According to DFT (PBEsol), CaCu5-type ThIr₅ (compare: mixture) has a volume in PBEsol of 17.33 Å³ per atom and a formation energy in PBEsol of -0.375 eV per atom. In experiments on it, the volume is 17.48 Å³/atom (diffraction). According to DFT (PBEsol), orthorhombic Li₂Mg₂HgCd₅ (space group Amm2, No. 38) (compare: elements) has a volume in PBEsol of 19.29 Å³ per atom and a formation energy in PBEsol of -0.214 eV per atom. At the DFT (PBEsol) level, trigonal Co₂AlGe₂ (space group P3̄m1, No. 164) (compare: mixture) shows a volume in PBEsol of 13.21 Å³ per atom and a formation energy in PBEsol of -0.360 eV per atom. According to DFT (PBEsol), orthorhombic MgAgSb (magnesium silver antimonide) (space group Cmcm, No. 63) (compare: mixture) has a volume in PBEsol of 22.11 Å³ per atom and a formation energy in PBEsol of -0.177 eV per atom. In experiments on MgAgSb (I-4c2), the volume is 22.27 Å³/atom (diffraction).